PET-OMAD-S (machine-learned potential) predicts that the magnesium calcium sulfide MgCa2S3 (Immm) has a lowest zone-centre optic mode frequency (negative when imaginary) of 109.7 cm^-1, a directionally averaged linear coefficient of thermal expansion (CTE) at 300 K of 14.61 ppm/°C, a macroscopic Grüneisen parameter at 300 K of 1.490, a heat capacity at 300 K under constant pressure of 140.40 J/(mol K) and a S(298.15 K) of 169.62 J/(mol K).
PET-OMAD-S (machine-learned potential) gives As3La4Sb (Cmmm) a lowest zone-centre optic mode frequency (negative when imaginary) of 39.18 cm^-1, a directionally averaged linear coefficient of thermal expansion (CTE) at 300 K of 11.28 ppm/°C, a macroscopic Grüneisen parameter at 300 K of 1.559, a heat capacity at 300 K under constant pressure of 198.64 J/(mol K) and a S(298.15 K) of 360.00 J/(mol K).
PBEsol predicts that calcium oxide (CaO) (P63/mmc) has a lowest zone-centre optic mode frequency (negative when imaginary) of 200.5 cm^-1, a directionally averaged linear coefficient of thermal expansion (CTE) at 300 K of 9.352 ppm/°C, a linear thermal expansivity normal to the c-axis at 300 K of 7.767 ppm/°C, a linear thermal expansivity along c at 300 K of 12.52 ppm/°C, a macroscopic Grüneisen parameter at 300 K of 1.219 and a heat capacity at 300 K under constant pressure of 42.08 J/(mol K). Experiment gives CaO (Fm-3m) a linear thermal expansion coefficient of 13 10⁻⁶/K (ceramic, 298 to 673 K, 96.3% dense), a linear thermal expansion coefficient of 13 10⁻⁶/K (mean value up to 1200 C) and a Grüneisen parameter of 1.35 (300 K). Experiment gives CaO (NaCl type, Fm-3m) a linear thermal expansion coefficient of 13.6 10⁻⁶/K (mean coefficient on heating, labelled alpha-1000). Experiment gives CaO (lime, Fm-3m) a heat capacity of 42.8 J/(mol K) (298 K).
PBEsol predicts that MgGeO3 (R32) has a lowest zone-centre optic mode frequency (negative when imaginary) of 210.2 cm^-1, an ε∞ (isotropic average) of 3.808, a directionally averaged linear coefficient of thermal expansion (CTE) at 300 K of 7.414 ppm/°C, a macroscopic Grüneisen parameter at 300 K of 1.340, a heat capacity at 300 K under constant pressure of 90.40 J/(mol K) and a S(298.15 K) of 70.95 J/(mol K). In experiments on MgGeO3 (R-3), the linear thermal expansion coefficient is 7.77 10⁻⁶/K (333 K, X-ray powder diffraction). In experiments on MgGeO3 (phase not stated), the standard entropy is 70.5 J/(mol K) (298 K).
PET-OMAD-S (machine-learned potential) gives MoP2 (C2/m) a lowest zone-centre optic mode frequency (negative when imaginary) of 178.3 cm^-1, a directionally averaged linear coefficient of thermal expansion (CTE) at 300 K of 5.935 ppm/°C, a macroscopic Grüneisen parameter at 300 K of 1.274, a heat capacity at 300 K under constant pressure of 64.05 J/(mol K) and a S(298.15 K) of 61.92 J/(mol K).
PET-OMAD-S (machine-learned potential) predicts that Ca3STe2 (P-3m1) has a lowest zone-centre optic mode frequency (negative when imaginary) of 76.99 cm^-1, a directionally averaged linear coefficient of thermal expansion (CTE) at 300 K of 15.63 ppm/°C, a linear thermal expansivity normal to the c-axis at 300 K of 16.67 ppm/°C, a linear thermal expansivity along c at 300 K of 13.57 ppm/°C, a macroscopic Grüneisen parameter at 300 K of 1.473 and a heat capacity at 300 K under constant pressure of 146.04 J/(mol K).
PBEsol predicts that the barium magnesium phosphide BaMg2P2 (Fddd) has a lowest zone-centre optic mode frequency (negative when imaginary) of 38.29 cm^-1, a directionally averaged linear coefficient of thermal expansion (CTE) at 300 K of 12.04 ppm/°C, a macroscopic Grüneisen parameter at 300 K of 1.256, a heat capacity at 300 K under constant pressure of 114.90 J/(mol K) and a S(298.15 K) of 156.65 J/(mol K).
r2SCAN gives B3O6Sb (C2) a lowest zone-centre optic mode frequency (negative when imaginary) of 139.9 cm^-1, a directionally averaged linear coefficient of thermal expansion (CTE) at 300 K of 9.460 ppm/°C, a macroscopic Grüneisen parameter at 300 K of 0.547, a heat capacity at 300 K under constant pressure of 140.8 J/(mol K) and a S(298.15 K) of 137.3 J/(mol K).
PET-OMAD-S (machine-learned potential) predicts that Ta3Pd (Cmmm) has a lowest zone-centre optic mode frequency (negative when imaginary) of 54.84 cm^-1, a directionally averaged linear coefficient of thermal expansion (CTE) at 300 K of 7.913 ppm/°C, a macroscopic Grüneisen parameter at 300 K of 1.947, a heat capacity at 300 K under constant pressure of 97.80 J/(mol K) and a S(298.15 K) of 156.96 J/(mol K).
PBEsol gives N2NaSb (R-3m) (remark: doubtful) a lowest zone-centre optic mode frequency (negative when imaginary) of 137.5 cm^-1, a directionally averaged linear coefficient of thermal expansion (CTE) at 300 K of 11.49 ppm/°C, a linear thermal expansivity normal to the c-axis at 300 K of 8.090 ppm/°C, a macroscopic Grüneisen parameter at 300 K of 1.382 and a heat capacity at 300 K under constant pressure of 78.72 J/(mol K).
PET-OMAD-S (machine-learned potential) gives B4InN5 (Imm2) a lowest zone-centre optic mode frequency (negative when imaginary) of 163.3 cm^-1, a directionally averaged linear coefficient of thermal expansion (CTE) at 300 K of 2.792 ppm/°C, a macroscopic Grüneisen parameter at 300 K of 0.930, a heat capacity at 300 K under constant pressure of 117.6 J/(mol K) and a S(298.15 K) of 75.59 J/(mol K).
PBEsol predicts that Ga2La6NO (Fm-3m) has a lowest zone-centre optic mode frequency (negative when imaginary) of 25.56 cm^-1, a directionally averaged linear coefficient of thermal expansion (CTE) at 300 K of 8.802 ppm/°C, a macroscopic Grüneisen parameter at 300 K of 1.211, a heat capacity at 300 K under constant pressure of 241.0 J/(mol K) and a S(298.15 K) of 407.6 J/(mol K).
PET-OMAD-S (machine-learned potential) predicts that hafnium nitride (HfN) (P63/mmc) has a lowest zone-centre optic mode frequency (negative when imaginary) of 123.8 cm^-1, a directionally averaged linear coefficient of thermal expansion (CTE) at 300 K of 8.346 ppm/°C, a linear thermal expansivity normal to the c-axis at 300 K of 5.330 ppm/°C, a linear thermal expansivity along c at 300 K of 14.38 ppm/°C, a macroscopic Grüneisen parameter at 300 K of 2.151 and a heat capacity at 300 K under constant pressure of 40.12 J/(mol K). Experimentally, HfN (Fm-3m) has a linear thermal expansion coefficient of 6.9 10⁻⁶/K (293 to 1373 K, porosity 3.1%) and a heat capacity of 40.4 J/(mol K). Experimentally, HfN (fcc, Fm-3m) has a linear thermal expansion coefficient of 6.9 10⁻⁶/K.
PET-OMAD-S (machine-learned potential) gives the scandium nickel silicide ScNi2Si2 (I4/mmm) a lowest zone-centre optic mode frequency (negative when imaginary) of 165.4 cm^-1, a directionally averaged linear coefficient of thermal expansion (CTE) at 300 K of 11.28 ppm/°C, a macroscopic Grüneisen parameter at 300 K of 1.845, a heat capacity at 300 K under constant pressure of 111.05 J/(mol K) and a S(298.15 K) of 124.75 J/(mol K).
PBEsol predicts that ruthenium monoboride (RuB) (P-6m2) has a lowest zone-centre optic mode frequency (negative when imaginary) of 556.5 cm^-1, a directionally averaged linear coefficient of thermal expansion (CTE) at 300 K of 4.866 ppm/°C, a linear thermal expansivity normal to the c-axis at 300 K of 4.911 ppm/°C, a linear thermal expansivity along c at 300 K of 4.774 ppm/°C, a macroscopic Grüneisen parameter at 300 K of 1.569 and a heat capacity at 300 K under constant pressure of 37.14 J/(mol K).
PET-OMAD-S (machine-learned potential) predicts that the hafnium zirconium carbide HfZrC2 (P4/mmm) has a lowest zone-centre optic mode frequency (negative when imaginary) of 163.4 cm^-1, a directionally averaged linear coefficient of thermal expansion (CTE) at 300 K of 5.546 ppm/°C, a linear thermal expansivity normal to the c-axis at 300 K of 5.517 ppm/°C, a linear thermal expansivity along c at 300 K of 5.603 ppm/°C, a macroscopic Grüneisen parameter at 300 K of 1.465 and a heat capacity at 300 K under constant pressure of 77.16 J/(mol K).